Task: estimate the r2SCAN meta-GGA result for Ti3MoGa2C2 in P3m1.
Answer: mean Bader basin volume (Ti) 9.6 Å³, mean Bader basin volume (Mo) 14.2 Å³, mean Bader basin volume (Ga) 20.4 Å³ and mean Bader basin volume (C) 11.9 Å³

Q: What does r2SCAN meta-GGA give for FeNiAs in P4/nmm, #129?
A: The field gradient Vzz (As) is -3.71 ×10²¹ V/m², the field gradient's asymmetry (As) is 0.00, the quadrupole coupling size (As) is 27.9 MHz and the highest NQR line (As) is 13.9 MHz.

Task: estimate the r2SCAN meta-GGA result for Ca$_2$CuSn$_6$ in Amm2, #38 (remark: metallic, and in good metals electrons carry most of the heat).
Answer: bulk over shear modulus 1.64, longitudinal sound speed 3.81 km/s, transverse sound speed 2.21 km/s, mean sound speed 2.45 km/s, Debye temperature 245 K and minimum lattice thermal conductivity 0.52 W/(m K)

Q: What does r2SCAN meta-GGA give for La$_2$O$_2$(SeO$_4$) in C2/c, #15?
A: The energy above hull is 0.0 meV/atom, the cohesive energy is 5.63 eV/atom and the density is 5.81 g/cm³.

Task: estimate the r2SCAN meta-GGA result for CoNi$_5$Cu$_2$ in I4/mmm, #139.
Answer: mean Bader charge (Co) 0.24 e, mean Bader charge (Ni) -0.05 e and mean Bader charge (Cu) 0.01 e

Q: What does r2SCAN with HSE06 band edges give for vanadium replacing zinc in ordered Cd$_{0.5}$Zn$_{0.5}$S in Pmc2$_1$, #26?
A: The unpaired electrons (charge +2) is 1, the unpaired electrons (charge +1) is 2 and the unpaired electrons (charge 0) is 3.

Task: estimate the r2SCAN meta-GGA result for V$_3$CP in Cmcm, #63.
Answer: plasma frequency 3.65 eV, rms Fermi velocity 2.82 ×10⁵ m/s, resistivity times mean free path 11.8 ×10⁻¹⁶ Ω m², lowest plasma frequency 2.79 eV, highest plasma frequency 4.47 eV and resistivity times mean free path along best axis 8.96 ×10⁻¹⁶ Ω m²

Task: estimate the r2SCAN meta-GGA result for La$_4$Cu$_3$Ag in Pmm2, #25.
Answer: magnetisation 0.036 T and spin polarisation at Fermi level 2 %

Q: What does r2SCAN with HSE06 band edges give for a film of HfSn on Ge(100) (remark: this method failed its lab check)?
A: The electron barrier is 0.54 eV and the hole barrier is 0.11 eV.

Task: estimate the r2SCAN+rVV10 result for ordered Ba$_{0.5}$Sr$_{0.5}$As$_2$ in Pm, #6 (at 300 K).
Answer: median speed (heat carriers along the best direction) 1.6 km/s and median lifetime (heat carriers along the best direction) 6.1 ps

Q: What does r2SCAN meta-GGA give for NdIrSi$_3$ in I4mm, #107 (on the lattice of NdCoSi3)?
A: The lowest optical phonon at the zone centre (negative if imaginary) is 124.3 cm⁻¹.

Q: What does r2SCAN meta-GGA give for CaLaAgF$_6$ in P3, #143 (remark: without LO-TO splitting)?
A: The highest zone-center phonon frequency is 396 cm⁻¹.

Q: What does MACE-MPA-0 (machine-learned potential) give for Ru$_3$As$_2$ in P$\bar{3}$m1, #164 (on the lattice of Ru3P2)?
A: The lowest optical phonon at the zone centre (negative if imaginary) is 149.8 cm⁻¹.

Task: estimate the r2SCAN with spin–orbit coupling result for CaCo$_2$In$_3$ in Cmcm, #63.
Answer: orbital moments (spins along c, Co) 0.084 μB and orbital moments (spins along a, Co) 0.088 μB

Task: estimate the r2SCAN meta-GGA result for BiMgO3 in R3.
Answer: bulk modulus 123 GPa

Q: What does r2SCAN meta-GGA give for TlFeHfS$_3$ in Cmcm, #63?
A: The states at the Fermi level is 0.21 per eV per atom.

Task: estimate the GGA-PBEsol result for Ba$_3$GeO in Pm$\bar{3}$m, #221.
Answer: lowest optical phonon at the zone centre (negative if imaginary) 20.30 cm⁻¹

Q: What does r2SCAN meta-GGA give for the 193Ir Mössbauer parameters of RhIr$_2$Zn$_5$ in I4/mmm, #139?
A: The isomer shift against Ir metal (Ir) is -1.00 mm/s.

Task: estimate the r2SCAN+rVV10 with HSE06 band edges result for a P$_{S}$ center in HfS$_2$ in P6$_3$/mmc, #194.
Answer: emission width at 300 K (electron capture at charge 0) 0.40 eV

Q: What does r2SCAN meta-GGA give for the (110) surface of CuRh(SO4)2 in C2/m (ending in O over S and 3 O)?
A: The work function is 7.8 eV.

Task: estimate the r2SCAN meta-GGA result for the (0001) surface plane of gallium beta-alumina (GaAl$_{11}$O$_{17}$).
Answer: surface energy 0.9 J/m²

Task: estimate the r2SCAN meta-GGA result for Y$_2$MgAg$_3$ in P$\bar{3}$m1, #164.
Answer: wavelength (dip in reflectance) 430 nm and reflectance (dip in reflectance) 34 %

Task: estimate the r2SCAN+rVV10 result for NaTl$_2$NbSe$_4$ in I$\bar{4}$, #82.
Answer: energy above hull 77 meV/atom, cohesive energy 3.69 eV/atom, density 5.53 g/cm³ and formation energy with spin-orbit coupling -0.724 eV/atom

Task: estimate the r2SCAN meta-GGA result for CsRb$_2$AsF$_6$ in P2$_1$/c, #14.
Answer: electron density of states mass 6.8 m_e, effective density of conduction states at 300 K 4.4e+20 per cm³, distance to the next conduction band 0.00 eV, hole mass 4.9 m_e, hole density of states mass 8.1 m_e and effective density of valence states at 300 K 5.8e+20 per cm³

Q: What does r2SCAN meta-GGA give for amorphous Mo$_{62}$B$_{38}$ alloy (remark: a learned potential made the glass)?
A: The Kubo-Greenwood resistivity at 300 K is 150 μΩ cm.

Q: What does DFT-LDA give for NbCoSi in F-43m?
A: The volume is 14 Å³ per atom.

Q: What does r2SCAN+U give for Fe2W2O9 in C2/c?
A: The shear modulus is 56 GPa and the Young's modulus is 135 GPa.

Q: What does MS-PBEl give for HgSnZn2Te4 in C2/m?
A: The density of states within about 0.2 eV of the Fermi level is 0.250 states/eV per atom.

Task: estimate the HSE06 hybrid DFT result for PbFeP$_2$O$_7$ in P2$_1$/c, #14.
Answer: calculated band gap 4.1 eV

As measured, unstrained MgTe (P63mc) has a volume of 33.00 Å³/atom (diffraction).
Task: estimate the B1WC result for wurtzite MgTe in P6$_3$mc, #186 (+3% biaxial strain in the (0001) plane).
Answer: volume 34 Å³ per atom

Task: estimate the r2SCAN+rVV10 result for KNaS2 in P-62m.
Answer: quadrupole coupling size (Na) 0.370 MHz and highest NQR line (Na) 0.205 MHz

Q: What does MACE-MPA-0 (machine-learned potential) give for ordered Mg$_{2.5}$Cd$_{0.5}$Pt$_2$Au in I4/mmm, #139?
A: The volume is 17 Å³ per atom.